First-principles data

According to r2SCAN+U, quasi-harmonic to first order, at constant pressure, with the electrons' part, if any, SrMn2O3 [Immm] has a heat capacity at constant pressure at 300 K by r2SCAN+U of 131.4 J/(mol K). At the r2SCAN+U, quasi-harmonic to first order, at constant pressure, with the electrons' part, if any level, Mn2SiO4 [Pnma] shows a heat capacity at constant pressure at 300 K by r2SCAN+U of 128.8 J/(mol K). When Mn2SiO4 (Pnma) is measured, the heat capacity is 129.9 J/(mol K) (298 K). According to r2SCAN+U, quasi-harmonic to first order, at constant pressure, with the electrons' part, if any, NiO (nickel(II) oxide) [Fm-3m] has a heat capacity at constant pressure at 300 K by r2SCAN+U of 41.0 J/(mol K). As measured, it has a heat capacity of 44.5 J/(mol K) (300 K). At the r2SCAN+U, quasi-harmonic to first order, at constant pressure, with the electrons' part, if any level, BaLa8CoSi6O26 [P3] shows a heat capacity at constant pressure at 300 K by r2SCAN+U of 781 J/(mol K). At the r2SCAN+U, quasi-harmonic to first order, at constant pressure, with the electrons' part, if any level, α-cobalt(II) sulfate (CoSO4) shows a heat capacity at constant pressure at 300 K by r2SCAN+U of 98.4 J/(mol K). In experiments on it, the heat capacity is 103 J/(mol K) (298.15 K, low-temperature calorimetry by Weller). According to r2SCAN+U, quasi-harmonic to first order, at constant pressure, with the electrons' part, if any, AlTiB2O6 [C2/c] has a heat capacity at constant pressure at 300 K by r2SCAN+U of 143 J/(mol K). According to r2SCAN+U, quasi-harmonic to first order, at constant pressure, with the electrons' part, if any, Mo3ReO12 [P1] has a heat capacity at constant pressure at 300 K by r2SCAN+U of 298 J/(mol K). At the r2SCAN+U, quasi-harmonic to first order, at constant pressure, with the electrons' part, if any level, Li2NiO2 [P-3m1] shows a heat capacity at constant pressure at 300 K by r2SCAN+U of 93.0 J/(mol K).